Calculated properties

IrBa in R-3m by r²SCAN => volume 37 Å³/atom
magnesium(0001) (P63/mmc) grown on ruthenium dioxide (110) (P42/mnm), lattice match 2 by r2SCAN+rVV10 => work of separation 3.17 J/m², shortest distance across 1.88 Å, contact potential -1.61 eV
W2Mg4O9 in C2/c by r2SCAN+U => vibrational free energy (50 K) 72 meV/atom, vibrational free energy (100 K) 71 meV/atom, vibrational free energy (200 K) 64 meV/atom, vibrational free energy (298 K) 50 meV/atom, vibrational free energy (600 K) -28 meV/atom, vibrational free energy (1000 K) -185 meV/atom
PtLa4 in I4/m by r²SCAN => field gradient Vzz (La) 8.47 ×10²¹ V/m², quadrupole coupling size (La) 42.2 MHz, highest NQR line (La) 8.91 MHz
RuZrNi2Cl12 in P2/c by r2SCAN+U+rVV10 => bulk modulus 20 GPa
lithium tartrate (C4H4Li2O6) in Cc by HSE06 => calculated least direct gap 6.30 eV, calculated band gap with spin-orbit coupling 6.24 eV
Y4SbP2Se in P2/m, on the lattice of Y4AsP2Se by HSE06 => density of states within about 0.2 eV of the Fermi level 0.208 states/eV per atom
CdCu2SiSe4 in I-42m, valence-band holes by r2SCAN with spin–orbit coupling (remark: The undoped crystal's own electrons and holes change the coefficient by 10 μV/K or more up to 10¹⁹ per cm³ at 900 K, and the second set's often at heavier doping and lower temperature too. Those values hang on the gap, and on giving electrons and holes the same relaxation time. r2SCAN usually makes a gap too narrow. HSE06 gives these bands a gap of 1.45 eV) => highest power factor over relaxation time (300 K) 18 ×10¹⁰ W/(m K² s), highest power factor over relaxation time (600 K) 55 ×10¹⁰ W/(m K² s), highest power factor over relaxation time (900 K) 81 ×10¹⁰ W/(m K² s)
GaLu3O6 in R-3 by r²SCAN => bulk modulus 173 GPa
α-formamidinium tin iodide in Amm2 by r²SCAN => mean Bader charge (Sn) 0.97 e, mean Bader charge (C) 1.37 e, mean Bader charge (N) -1.31 e, mean Bader charge (H) 0.41 e, mean Bader charge (I) -0.59 e
rocksalt tin telluride in Fm-3m by r²SCAN => volume 32 Å³/atom [expt.: volume = 31.55 Å³/atom (diffraction)]
barium metasilicate (BaSiO3) in C2/c by r²SCAN (remark: without LO-TO splitting) => highest zone-center phonon 1119 cm-1
Sc6O5 in C2/m by r²SCAN => interband ε2 (0.5 eV) 75, interband ε2 (0.75 eV) 55, interband ε2 (1 eV) 52, interband ε2 (1.25 eV) 36, interband ε2 (1.5 eV) 20, interband ε2 (2 eV) 7.4
ReC2O2I2 in R-3 by r2SCAN+rVV10 => calculated band gap 1.0 eV
wurtzite GaN in P63mc, Cd on Ga's site next to Ge on Ga's site by r²SCAN => binding energy (positive if they attract) (Cd_Ga(0) + Ge_Ga(+1) → Cd_Ga–Ge_Ga(+1)) 0.20 eV, binding energy (positive if they attract) (Cd_Ga(-1) + Ge_Ga(+1) → Cd_Ga–Ge_Ga(0)) 0.53 eV
CdCsSbS3 in P21/m by r2SCAN+rVV10 => energy above hull 59 meV/atom, cohesive energy 3.16 eV/atom, density 4.11 g/cm³, formation energy with spin-orbit coupling -0.795 eV/atom
Na3KRb2Br6 in C2/m by r2SCAN+rVV10 => field gradient Vzz (Rb) -2.92 ×10²¹ V/m², field gradient's asymmetry (Rb) 0.16, quadrupole coupling size (Rb) 9.41 MHz, highest NQR line (Rb) 4.73 MHz, field gradient Vzz (K) -1.01 ×10²¹ V/m², field gradient's asymmetry (K) 0.32
Ca3TeSe2 in P-3m1 by HSE06 => calculated band gap 2.3 eV
NiFr2H4 in P42/mnm by r²SCAN => electron effective mass 1.70 m_e
GaMgLiO3 in Imm2 by HSE06 => calculated smallest direct gap 5.341 eV
VCrMnO4 in Imma by r2SCAN+U => magnetic moment 0.1 μB/atom
TiZr3Ba4O12 in P4/mmm, (001) surface, top layer BaO, then TiO2, from the bulk band edges by HSE06 => surface electron affinity 0.8 eV
WTeS/WTeSe van der Waals heterostructure by r2SCAN+rVV10 with HSE06 band edges (remark: this method failed a lab check: barrier for holes) => hole barrier from the lower sheet into the upper 0.601 eV
Ti3ZnSr4O12 in Im-3m by r²SCAN => states at the Fermi level per eV per atom of its element (Sr 4d) 0.021, states at the Fermi level per eV per atom of its element (Zn 3d) 0.26, states at the Fermi level per eV per atom of its element (Ti 3d) 0.023, states at the Fermi level per eV per atom of its element (O 2p) 0.51